DFT results

[r2SCAN meta-GGA] Hf6CoGa2 (space group P-62m): largest atomic moment = 0.08 μB, magnetisation = 0.02 T, size of the spin polarisation at Fermi level = 12 %, lead of parallel spins over the best other order = 1 meV per magnetic atom
[DFT (PBEsol)] Rb4AsF (space group R-3m): volume = 35 Å³/atom
[r2SCAN meta-GGA] monoclinic Li2BeO2 (space group C2/c): density = 2.37 g/cm³, cohesive energy = 4.88 eV/atom
[r2SCAN meta-GGA] GdCuAu (space group Pnma): largest atomic moment = 7.15 μB, magnetisation = 1.46 T, size of the spin polarisation at Fermi level = 7 %, lead of parallel spins over the best other order = 5.5 meV per magnetic atom
[r2SCAN+rVV10] Na2GeAs2 (space group Ibam): computed band gap = 0.6 eV
[r2SCAN+rVV10] LiTlSe2 (space group I-4m2): volume = 25 Å³/atom
[HSE06@PBE] AlN, -0.75% uniaxial strain along [11-20]: computed smallest direct gap = 5.583 eV; vs measured: unstrained AlN (adamantine, P63mc): band gap = 6.2 eV (300 K)
[Boltzmann equation in r2SCAN] Ruddlesden-Popper Sr2TiO4 (space group I4/mmm): mean lattice thermal conductivity in r2SCAN at 300 K = 6 W/(m K); vs measured: Sr2TiO4 (I4/mmm): thermal conductivity = 2.9 W/(m K) (film, 200 nm, along c, 295 K, time-domain thermoreflectance)